Calculated properties

crystal	symmetry	system	lab value	functional	remark	result
Sc3FeRu4	P4/mmm	-	-	r2SCAN meta-GGA	-	elastic constant (C11) 271 GPa; elastic constant (C12) 113 GPa; elastic constant (C13) 107 GPa; elastic constant (C33) 278 GPa; elastic constant (C44) 65.8 GPa; elastic constant (C66) 61.2 GPa
cubic indium mononitride(110) surface	-	InN-terminated, with InN beneath	-	r2SCAN meta-GGA	-	tensile surface stress averaged over directions -0.4 N/m
amorphous SiO<sub>2</sub>-MgO (molar ratio 95:5)	-	-	-	r2SCAN+rVV10	a learned potential made the glass; this method failed its lab check; its conductivities tend to be low	Allen-Feldman thermal conductivity (100 K) 0.481 W/(m K); Allen-Feldman thermal conductivity (150 K) 0.669 W/(m K); Allen-Feldman thermal conductivity (200 K) 0.799 W/(m K); Allen-Feldman thermal conductivity (250 K) 0.894 W/(m K); Allen-Feldman thermal conductivity (400 K) 1.06 W/(m K); Allen-Feldman thermal conductivity (500 K) 1.12 W/(m K)
ZnSrSbF	P4/nmm, no. 129	-	-	r2SCAN meta-GGA	-	energy above hull 0.0 meV/atom; cohesive energy 3.65 eV/atom; density 5.58 g/cm³; formation energy with spin-orbit coupling -1.978 eV/atom
SnGe<sub>3</sub>(100) surface	C2, no. 5	slab thickness 4.2 Å, H-passivated	-	HSE06 hybrid DFT	-	calculated smallest direct gap 2.594 eV
BiScB<sub>2</sub>O<sub>6</sub>	R-3, no. 148	oxygen-site nitrogen (N<sub>O</sub>)	-	r2SCAN with HSE06 band edges	-	zero phonon line (electron capture at charge 0) 3.55 eV; relaxation energy (electron capture at charge 0) 1.18 eV; mean phonon energy (electron capture at charge 0) 74 meV; lower bound on the Huang Rhys factor (electron capture at charge 0) 15.9; classical barrier to nonradiative capture (electron capture at charge 0) 1.19 eV; emission peak if radiative (electron capture at charge 0) 2.37 eV
ZnMgSi<sub>2</sub>P<sub>4</sub>	I-4, no. 82	-	-	r2SCAN meta-GGA	-	mean longitudinal polar phonon 52 meV
GaAlSc<sub>2</sub>N<sub>4</sub>	Pm, no. 6	1/1 SL	-	DFT (PBEsol)	-	volume 12 Å³/atom
K2GeVF6	P-1	-	-	r2SCAN+U	-	electron density of states mass 2.0 m_e; effective density of conduction states at 300 K 6.9e+19 per cm³; distance to the next conduction band of its spin 0.19 eV; distance to the conduction bottom of the other spin 0.16 eV; hole mass 19 m_e; hole density of states mass 13 m_e
La2NBr2F	Ibam	Zr on La's site, in the growth that favours it most	-	r2SCAN with HSE06 band edges	further charges may be stable	formation energy with Fermi level in mid gap 0.96 eV
Pt<sub>3</sub>Rh<sub>5</sub>	P4/mmm, no. 123	-	-	r2SCAN meta-GGA	metallic, and in good metals electrons carry most of the heat	bulk over shear modulus 2.11; longitudinal sound speed 5.25 km/s; transverse sound speed 2.83 km/s; mean sound speed 3.16 km/s; Debye temperature 388 K; minimum lattice thermal conductivity 1.0 W/(m K)
AmAl<sub>2</sub>LaO<sub>6</sub>	Imm2, no. 44	-	-	r2SCAN meta-GGA	-	volume 11 Å³/atom
Fe<sub>2</sub>La<sub>2</sub>Ge<sub>2</sub>N	C2/m, no. 12	-	-	r2SCAN meta-GGA	-	bulk modulus 84 GPa
AgSrBa	C2/m, no. 12	-	-	r2SCAN meta-GGA	-	electrons per atom (filled shells, Ba 5p) 6.0; band centre from the Fermi level (filled shells, Ba 5p) -14.55 eV; electrons per atom (filled shells, Ag 4d) 9.9; band centre from the Fermi level (filled shells, Ag 4d) -5.00 eV
Pt<sub>3</sub>RhNi<sub>2</sub>	P4/mmm, no. 123	-	-	r2SCAN meta-GGA	-	reflectance (450 nm) 66 %; reflectance (550 nm) 70 %; reflectance (633 nm) 73 %; reflectance (650 nm) 73 %
AlAg<sub>2</sub>CaF<sub>8</sub>	P2/m, no. 10	-	-	r2SCAN meta-GGA	-	nearest neighbours (Al–F) 1.82 Å; nearest neighbours (Ag–F) 2.21 Å; nearest neighbours (Ca–F) 2.22 Å
Zn<sub>2</sub>Rh<sub>5</sub>Hf	I4/mmm, no. 139	-	-	r2SCAN meta-GGA	-	nearest neighbours (Rh–Zn) 2.60 Å; nearest neighbours (Hf–Rh) 2.74 Å; nearest neighbours (Rh–Rh) 2.74 Å
Pm-3n Nb3Ge(111) on R-3m NiBr2(0001)	-	-	-	r2SCAN+rVV10	-	shortest distance across 2.71 Å; interface dipole -1.23 eV
AgZn4	C2/m	neutral Ag vacancy, 30-atom cell	-	r2SCAN meta-GGA	-	density of states within about 0.4 eV of the Fermi level 0.266 states/eV per atom
C40 CrSi2	P6222	+1% uniaxial strain along [11-20]	unstrained CrSi2 (P6222): smallest direct gap 0.67 eV (optical absorption)	r2SCAN50	-	calculated smallest direct gap 4.299 eV
Ac4CoBr5	Immm	-	-	r2SCAN+rVV10	-	states at Fermi level with spin-orbit coupling 0.29 per eV per atom
YB<sub>3</sub>O<sub>6</sub> (yttrium metaborate)	Ibam, no. 72	-	-	HSE06 hybrid DFT	-	net magnetic moment 0.0 μB/atom
K2Na3H5	C2/m	-	-	r2SCAN+SOC	-	volume 17 Å³/atom
Ag<sub>4</sub>Ti<sub>3</sub>	I4/mmm, no. 139	-	-	PBEsol+DMFT	-	largest lasting moment of a d shell in the paramagnet 0.617 μB; largest instantaneous moment of a d shell 1.779 μB; mass enhancement of the quasiparticles 1.539
Al<sub>3</sub>Zn<sub>2</sub>Ba<sub>2</sub>	C2/m, no. 12	-	-	r2SCAN meta-GGA	-	mean Bader charge (Ba) 1.16 e; mean Bader charge (Zn) -1.13 e; mean Bader charge (Al) -0.02 e
SnHgK<sub>2</sub>S<sub>4</sub>	C2, no. 5	-	-	r2SCAN+rVV10 shifted to the HSE06 gap	-	onset of direct absorption at 1 per μm 3.16 eV; calculated onset above band gap 0.41 eV; onset of direct absorption at 10 per μm 3.66 eV; direct absorption at 589 nm 0.00 per μm; efficiency of an ideal solar cell 0.5 μm thick by direct absorption 2.8 %
Al<sub>2</sub>Cs<sub>2</sub>Si<sub>3</sub>O<sub>10</sub>	Fdd2, no. 43	-	-	HSE06 hybrid DFT	-	electronic permittivity 2.35; refractive index 1.53; birefringence 0.017; reflectance below the gap 0.044; electronic polarisability 20.7 Å³ per formula unit
Ca<sub>6</sub>K<sub>2</sub>Si<sub>4</sub>O<sub>15</sub>	P2/c, no. 13	oxygen-site fluorine (F<sub>O</sub>), Wyckoff position 4g (0.29, 0.49, 0.99)	-	r2SCAN with HSE06 band edges	-	emission width at 300 K (hole capture at charge -1) 0.82 eV
GeO<sub>2</sub> (germanium(IV) oxide)	P-31m, no. 162	temperature: 300	GeO2 (P42/mnm): thermal conductivity 52.9 W/(m K) (film, 1100 nm, along c, 300 K, time-domain thermoreflectance)	r2SCAN meta-GGA	-	lattice thermal conductivity in its best direction at 300 K by the Boltzmann equation in r2SCAN 25.06 W/(m K); mean lattice thermal conductivity with one isotope of each element at 300 K by the Boltzmann equation in r2SCAN 22.96 W/(m K); share of the heat-carrying phonons' scattering that is by four-phonon collisions at 300 K by the Boltzmann equation in r2SCAN 2.1 %; free path beyond which half of the heat is carried at 300 K by the Boltzmann equation in r2SCAN 61.1 nm; lattice thermal conductivity along a at 300 K by the Boltzmann equation in r2SCAN 20.78 W/(m K); lattice thermal conductivity along b at 300 K by the Boltzmann equation in r2SCAN 20.78 W/(m K)
MgCo2ZnIn4	Pnnm	-	-	r2SCAN meta-GGA	-	volume 19 Å³/atom
NbAu2	P6/mmm	-	-	PBEsol+DMFT	-	largest lasting moment of a d shell in the paramagnet 0.094 μB; largest instantaneous moment of a d shell 1.772 μB; mass enhancement of the quasiparticles 1.118
VHfB<sub>4</sub>	P6/mmm, no. 191	-	-	PBEsol with the coupling to phonons	-	Sommerfeld coefficient γ 5.70 mJ/(mol K²)